DFT results

According to harmonic phonons (r²SCAN+U, with PBEsol+U's Born charges), rock salt cobalt(II) oxide (CoO) (space group Fm-3m) has a first phononic bandgap edge ratio f_upper/f_lower from r2SCAN+U (1 when there is no gap) of 1, a phonon zero-point energy EZP from r2SCAN with a Hubbard U correction of 55.0 meV per atom, a phonon entropy at 298 K calculated with r²SCAN+U of 41.4 J/(mol K) and a r2SCAN+U harmonic constant-volume heat capacity at 298 K of 41.6 J/(mol K). In experiments on it, the standard entropy is 12.65 cal/(mol K) (NaCl type, 298 K) and the heat capacity is 55.2 J/(mol K) (298.15 K, evaluated compilation).

At the r²SCAN, harmonic level, Ni3Sb (space group Pmmn) shows a band-edge frequency ratio f_upper/f_lower of the first phononic bandgap calculated with r2SCAN (1 if no gap exists) of 1, a zero-point energy EZP from r2SCAN phonons of 30.6 meV per atom and an entropy of lattice vibrations at 298 K at the r2SCAN level of 131.6 J/(mol K).

According to GGA-PBEsol, cubic Al3GaP4 (space group P-43m) has a mean linear expansion coefficient α at 300 K of 3.369 ×10⁻⁶ K⁻¹, a Grüneisen constant γ at 300 K of 0.513, a heat capacity at constant pressure (300 K) of 167.68 J/(mol K) and an entropy at 298.15 K of 180.16 J/(mol K).

According to r²SCAN+rVV10, harmonic, tetragonal Ba2SrI6 (space group I4/mmm) has a band-edge frequency ratio f_upper/f_lower of the first phononic bandgap calculated with r2SCAN (1 if no gap exists) of 1, a zero-point energy EZP from r2SCAN phonons of 12.9 meV per atom and an entropy of lattice vibrations at 298 K at the r2SCAN level of 487.8 J/(mol K).

According to a learned potential, harmonic, on a structure that the potential relaxed and DFT didn't, orthorhombic KSiB5 (space group Pnma) has an upper-to-lower edge frequency ratio of the lowest phonon band gap (machine-learning potential, 1 if no gap) of 1.04, a MLIP zero-point energy E_ZPE of 99.7 meV per atom and a vibrational entropy at 298 K from a machine-learning potential of 90.3 J/(mol K).

At the PBEsol, harmonic, at constant volume level, tetragonal Ti2MoGe2 (space group P4/mbm) (element: Ge) shows a harmonic Cv(298 K) from PBEsol of 113.0 J/(mol K).

According to GGA-PBEsol, InI (space group Cmcm) has a lowest zone-center optical phonon frequency (negative if imaginary) of 22.64 cm-1, a mean linear expansion coefficient α at 300 K of 40.15 ×10⁻⁶ K⁻¹, a Grüneisen constant γ at 300 K of 2.127, a heat capacity at constant pressure (300 K) of 53.34 J/(mol K) and an entropy at 298.15 K of 117.18 J/(mol K). As measured, it has a linear thermal expansion coefficient of 66 10⁻⁶/K (along c, 298 to 498 K, X-ray diffraction), a heat capacity of 12.394 cal/(mol K) (298 K) and a standard entropy of 130 J/(mol K) (298 K).

According to GGA-PBEsol, hexagonal Au2BiSn (space group P-6m2) has a lowest zone-center optical phonon frequency (negative if imaginary) of 56.74 cm-1, a mean linear expansion coefficient α at 300 K of 13.87 ×10⁻⁶ K⁻¹, an α⊥c(300 K) of 15.60 ×10⁻⁶ K⁻¹, a c-axis coefficient of thermal expansion (CTE) at 300 K of 10.40 ×10⁻⁶ K⁻¹, a Grüneisen constant γ at 300 K of 2.152 and a heat capacity at constant pressure (300 K) of 102.08 J/(mol K).